When orthorhombic Al8PdIr2 [Immm, No. 71] is calculated with r2SCAN, the V/N is 15.1 Å³/atom.

When hexagonal InAgTh [P6_3/mmc, No. 194] is calculated with r2SCAN, the V/N is 24.7 Å³/atom.

We ran r2SCAN on HfZr2Al [P4/mmm] and found that its V/N is 20.7 Å³/atom.

When orthorhombic InAu3Sb2 [Cmcm, No. 63] is calculated with CHGNet 0.3.0 (machine-learned potential), the V/N is 23.9 Å³/atom.

We ran HSE06+D3 on tetragonal carbon diselenide (CSe2) [P4_2/mnm, No. 136] (at 4 GPa) and found that its V/N is 23.5 Å³/atom.

We ran r2SCAN on monoclinic AlZn3 [C2/m, No. 12] (+1% biaxial strain in the (010) plane) (remark: doubtful: the k-mesh, or the interpolation on it, may be too coarse) and found that its V/N is 15.1 Å³/atom.

We ran r2SCAN on monoclinic BiLaO4 [C2/c, No. 15] and found that its V/N is 14.9 Å³/atom.

When Ba6SbB3S12 [P21/c] is calculated with SCAN, the V/N is 25.9 Å³/atom. In experiments on Ba6SbB3S12 (P21/c), the volume is 25.59 Å³/atom (293 K, diffraction).

We ran r2SCAN on tetragonal Al8Pd4Ba [I4/mmm, No. 139] and found that its V/N is 17.0 Å³/atom.

When tetragonal InNi4Sr2Sb3 [P-4m2, No. 115] is calculated with r2SCAN, the V/N is 20.5 Å³/atom.

We ran HSE06+D3 on triclinic C16H10ZnN4O2 [P-1, No. 2] and found that its V/N is 10.0 Å³/atom.

When monoclinic TmNdCs2Se4 [P2/m, No. 10] is calculated with r²SCAN+rVV10, the V/N is 32.6 Å³/atom.

We ran r²SCAN+U on NaFeO2 [P63/mmc] and found that its V/N is 10.7 Å³/atom. Experimentally, NaFeO2 (Pna21) has a volume of 13.60 Å³/atom (diffraction).

We ran r2SCAN on monoclinic Pd4V2ZrAs4 [Pm, No. 6] and found that its V/N is 17.0 Å³/atom.

We ran PBEsol on tetragonal Bi2V2ZrSc [I4mm, No. 107] and found that its V/N is 20.2 Å³/atom.

When monoclinic Nb2P3 [C2/m, No. 12] is calculated with PET-OMat-S (machine-learned potential), the V/N is 18.0 Å³/atom.

We ran rVV10 on trigonal SnGeSi [P3m1, No. 156] and found that its V/N is 27.2 Å³/atom.

When Sr5CaO6 [C2/m] is calculated with PBEsol, the V/N is 16.4 Å³/atom.

When tetragonal Ru3WTi2Ta2 [P4mm, No. 99] is calculated with HSE06, the V/N is 15.3 Å³/atom.

We ran PBEsol on tetragonal Al4Pt [I4/mmm, No. 139] and found that its V/N is 15.5 Å³/atom.

We ran MACE-MPA-0 (machine-learned potential) on orthorhombic Bi2SnZn [Pmmn, No. 59] (-2% uniaxial strain along [001]) and found that its V/N is 28.2 Å³/atom.

We ran HSE06 on AmO2 [Fm-3m] (+1.5% biaxial strain in the (001) plane) and found that its V/N is 13.1 Å³/atom. When unstrained AmO2 (Fm-3m) is measured, the volume is 12.95 Å³/atom (diffraction).

When orthorhombic PtGeTe [Pmn2_1, No. 31] is calculated with HISS+SOC, the V/N is 21.0 Å³/atom.

We ran PBEsol on tetragonal AlNb [P4/mmm, No. 123] and found that its V/N is 16.4 Å³/atom.